Calculated properties

La3SbAsO (space group P21/m, monoclinic)
functional: r2SCAN+rVV10
magnetic polarization J: 0.014 T
DOS spin polarization at EF: -20 %

CoCaO3 (space group C2/c, monoclinic)
functional: r2SCAN+U
dNN(Co–O): 1.78 angstrom
dNN(Ca–O): 2.31 angstrom

PtSr2O4 (space group Cmmm, orthorhombic)
functional: PBEsol
polycrystalline transverse sound velocity: 2.662 km/s
elastic-constant Debye temperature TD: 347.7 K

wurtsalt ZnZrN2 (space group P3m1), Zn on N's site, site 1c at 2/3 1/3 0.19
functional: r2SCAN with HSE06 band edges
(0/-) defect level above the top of the valence band: 2.46 eV
(0/-) defect level below the bottom of the conduction band: 0.74 eV
(-/2-) defect level above the top of the valence band: 2.60 eV
(-/2-) defect level below the bottom of the conduction band: 0.60 eV

In3Zr3Hf2 (space group Immm, orthorhombic), (001)-oriented surface
functional: r2SCAN
remark: on the first side of (001), with the saddle 0.08 eV below the gas
activation barrier Ea for dissociative adsorption of NH3(g) calculated with the r2SCAN functional: 0.00 eV

MgCaP2O7 (space group P-1, triclinic)
functional: r2SCAN
remark: without LO-TO splitting
highest Γ-point phonon frequency: 1184 cm⁻¹

FeCuLuBaO5 (space group P4mm, tetragonal), -0.75% uniaxial deformation along [110]
functional: r2SCAN
remark: not the ground state
average volume per atom: 12.7 Å3/atom
experiment: unstrained FeCuLuBaO5 (P4mm): volume 12.58 Å³/atom (diffraction)

SbB3O6 (space group C2, monoclinic)
functional: r2SCAN
vibrational Helmholtz energy A_vib at 50 K: 114 meV/atom
vibrational Helmholtz energy A_vib at 100 K: 112 meV/atom
vibrational Helmholtz energy A_vib at 200 K: 106 meV/atom
vibrational Helmholtz energy A_vib at 298 K: 94 meV/atom
vibrational Helmholtz energy A_vib at 600 K: 31 meV/atom
vibrational Helmholtz energy A_vib at 1000 K: -100 meV/atom

Al3InBP5 (space group R3m, rhombohedral)
functional: r2SCAN
hole effective mass mh* harmonically averaged over directions: 0.364 m0
median optical transition energy: 5.081 eV

ScInVCl6 (space group P-31c)
functional: r2SCAN+U+rVV10
separation of the two highest valence bands in the VBM spin channel: 0.00 eV

MnCuP2Se6 (space group C2, monoclinic)
functional: r2SCAN+rVV10
plasma frequency: 1.28 eV
root-mean-square Fermi velocity: 2.13 ×10⁵ m/s
ρλ: 68.1 ×10⁻¹⁶ Ω m²
plasma frequency along the direction where it is lowest: 1.03 eV
largest intraband plasma frequency: 1.50 eV
resistivity scaling figure of merit ρλ for the best axis: 55.7 ×10⁻¹⁶ Ω m²

Hf3GeO8 (space group P-43m, cubic)
functional: r2SCAN
elastic tensor component C11: 413 GPa
elastic tensor component C12: 166 GPa
elastic tensor component C44: 85.6 GPa

Pd2CaSr7O12 (space group R32, rhombohedral), negative charge carriers (e⁻)
functional: HSE06+SOC
absolute Seebeck coefficient S(T = 600 K) at doping level N = 1e+18 cm⁻³: -814 μV K⁻¹
absolute Seebeck coefficient S(T = 600 K) at doping level N = 1e+19 cm⁻³: -616 μV K⁻¹
absolute Seebeck coefficient S(T = 600 K) at doping level N = 1e+20 cm⁻³: -418 μV K⁻¹
absolute Seebeck coefficient S(T = 600 K) at doping level N = 1e+21 cm⁻³: -220 μV K⁻¹

GaRhF6 (space group R-3), electrons
functional: HSE06+SOC
absolute Seebeck coefficient S(T = 900 K) at doping level N = 1e+18 cm⁻³: -816 μV K⁻¹
absolute Seebeck coefficient S(T = 900 K) at doping level N = 1e+19 cm⁻³: -617 μV K⁻¹
absolute Seebeck coefficient S(T = 900 K) at doping level N = 1e+20 cm⁻³: -419 μV K⁻¹
absolute Seebeck coefficient S(T = 900 K) at doping level N = 1e+21 cm⁻³: -223 μV K⁻¹

β-CoCsO2
functional: r2SCAN+U
theoretical density: 4.80 g/cm^3
energy relative to the most stable decomposition products: -23 meV/atom

InCoSc3 (space group P63/mmc, hexagonal), -1.6% uniaxial deformation along [1-100]
functional: r2SCAN
density of electronic states g(E) within roughly 0.2 eV on either side of the Fermi level: 0.867 states/eV per atom
elastic strain energy: 1.407 meV/atom
σ_uniaxial (tensile > 0): -1.323 GPa